DFT results

As measured, C4H6I2N2Zn (Cmcm) at ambient pressure has a volume of 17.37 Å³/atom (220 K, diffraction). C4H6I2N2Zn in Cmcm (at 2 GPa) was studied in r2SCAN+D3(BJ)-ATM, where its cell volume per atom equals 14.7 Å^3/atom.

Within DFT-r2SCAN, Nd1 Pd2 Sn2 in P4/nmm is found to have a cell volume per atom of 22.2 Å^3/atom.

Ag$_{3}$FePd$_{3}$O$_{8}$ in No. 12 was studied in r2SCAN+U, where its cell volume per atom equals 13.8 Å^3/atom.

Mg$_{2}$Ga$_{5}$ in No. 139 was studied in DFT-r2SCAN, where its cell volume per atom equals 18.5 Å^3/atom.

Within DFT-r2SCAN, K3PrPm2O6 in C2/m is found to have a cell volume per atom of 17.6 Å^3/atom.

Within BEEF-vdW, LiSr$_{2}$AgAs$_{2}$ in No. 187 is found to have a cell volume per atom of 25.3 Å^3/atom.

TaW2GeSi5 in I4mm was studied in DFT-r2SCAN, where its cell volume per atom equals 14.0 Å^3/atom.

Sc$_{5}$Al$_{3}$ in No. 139 was studied in DFT-r2SCAN, where its cell volume per atom equals 20.6 Å^3/atom.

Mg$_{2}$TeS in No. 115 was studied in PET-MAD-S 1.6 (machine-learned potential), where its cell volume per atom equals 27.7 Å^3/atom.

EuNi2As2 in I4/mmm was studied in DFT-r2SCAN, where its cell volume per atom equals 16.8 Å^3/atom.

Nb$_{4}$GaGe in No. 124 was studied in DFT-PBEsol, where its cell volume per atom equals 16.7 Å^3/atom.

YScMg$_{2}$ in No. 123 was studied in DFT-r2SCAN, where its cell volume per atom equals 25.6 Å^3/atom.